Computed values

[DFT (r2SCAN)] Ru3ZnSi2 in P4/mmm, at 9 GPa: cell length a = 2.887 angstrom, c-axis lattice parameter = 8.858 angstrom, density = 9.551 g/cm^3, nearest-neighbor distance averaged over all atoms = 2.474 angstrom
[r²SCANh] Ba3Sr2Ti5O15 in C2/m: cell length a = 16.742 angstrom, unit-cell parameter b = 5.585 angstrom, c-axis lattice parameter = 6.841 angstrom, β = 105.80 deg
[DFT (r2SCAN)] Nb2Pd in P4/nmm: cell length a = 3.304 angstrom, c-axis lattice parameter = 9.340 angstrom, density = 9.517 g/cm^3, nearest-neighbor distance averaged over all atoms = 2.751 angstrom
[r²SCAN+D3(BJ)] In4Se3S in R3m, +2% equibiaxial strain in (0001): cell length a = 4.065 angstrom, c-axis lattice parameter = 49.35 angstrom, density = 5.137 g/cm^3, nearest-neighbor distance averaged over all atoms = 2.632 angstrom, d_min(S–first shell) = 2.571 angstrom, first-shell S bond distance (max.) = 2.571 angstrom
[DFT (r2SCAN)] Cu3Pd3In2SnSb in Pm, +0.5% equibiaxial strain in (001): cell length a = 5.443 angstrom, unit-cell parameter b = 4.395 angstrom, c-axis lattice parameter = 7.532 angstrom, density = 9.031 g/cm^3, nearest-neighbor distance averaged over all atoms = 2.612 angstrom, d_min(Sb–first shell) = 2.471 angstrom
[DFT (PBEsol)] Na5NpO6 in C2/m, F substituting for O (site 1 of 2), 1 in 18: cell length a = 5.797 angstrom, unit-cell parameter b = 9.983 angstrom, c-axis lattice parameter = 5.733 angstrom, ⟨d_NN⟩ at the dopant site = 2.326 angstrom, volume change per atom = 0.394 %
[hybrid DFT (HSE06)] Sr2NF in Fd-3m: cell length a = 10.66 angstrom, density = 4.566 g/cm^3, nearest-neighbor distance averaged over all atoms = 2.618 angstrom, smallest interatomic separation = 2.566 angstrom; vs measured: a = 10.765 Å (single crystal, single-crystal X-ray diffraction)
[DFT (r2SCAN)] Co2PdFe4 in I4mm: cell length a = 2.847 angstrom, c-axis lattice parameter = 20.87 angstrom, density = 8.791 g/cm^3, nearest-neighbor distance averaged over all atoms = 2.466 angstrom, d_min(Fe–first shell) = 2.414 angstrom, first-shell Fe bond distance (max.) = 2.909 angstrom